According to r2SCAN, Cr3WB4 (Pc) (+1.2% biaxial strain in the (001) plane) has a volume of 9.0 A^3/atom. According to PBEsol, Cr5Ru3 (P4/mmm) has a volume of 12.1 A^3/atom. According to r2SCAN+rVV10, epsilon-bismuth sesquioxide (nonmagnetic calculation) has a volume of 17.3 A^3/atom. Experimentally, Bi2O3 (Pccn) has a volume of 17.62 Å³/atom (293 K, diffraction). According to PBEsol, hexagonal yttrium indium copper oxide YInCu2O4 (P-6m2) (m/n superlattice, m = 2, n = 2) has a volume of 14.4 A^3/atom. According to MACE-MPA-0 (machine-learned potential), CoCu2Al4 (C2/m) has a volume of 13.5 A^3/atom. According to r2SCAN, beta-BaHfP2O8 ((0001) biaxial strain, ε = -1.5%) has a volume of 14.8 A^3/atom. According to HSE06, hexagonal barium zinc germanide BaZnGe (P63/mmc) ((0001) biaxial strain, ε = +0.8%) has a volume of 28.3 A^3/atom. Experiment gives unstrained BaZnGe (P63/mmc) a volume of 27.68 Å³/atom (diffraction). At the r2SCAN level, orthorhombic chromium(IV) oxide (Pnma) shows a volume of 10.3 A^3/atom. In experiments on CrO2 (P42/mnm), the volume is 9.50 Å³/atom (diffraction). At the SevenNet-l3i5 (machine-learned potential) level, tetragonal intermetallic Pt8Ag (I4/mmm) shows a volume of 15.9 A^3/atom. According to r2SCAN, tetragonal intermetallic WPd (P4/nmm) has a volume of 15.4 A^3/atom. At the r2SCAN level, tetragonal V2FeCoIr2Al2 (P-4m2) shows a volume of 13.0 A^3/atom. At the r2SCAN+SOC level, tetragonal intermetallic TiIrRhPb (I-4m2) shows a volume of 16.2 A^3/atom. At the r2SCAN+U level, monoclinic barium uranium oxide Ba3U2O7 (C2) shows a volume of 18.7 A^3/atom. At the HSE06 level, rhombohedral InGa2B2As5 (R3m) shows a volume of 20.1 A^3/atom. According to r2SCAN+rVV10, monoclinic francium potassium iodide FrK5I6 (C2/m) has a volume of 45.8 A^3/atom. At the HSE06 level, trigonal magnesium lanthanum nickel phosphide MgLaNi2P2 (P-3m1) ((11-20) biaxial strain, ε = -0.5%) shows a volume of 15.7 A^3/atom.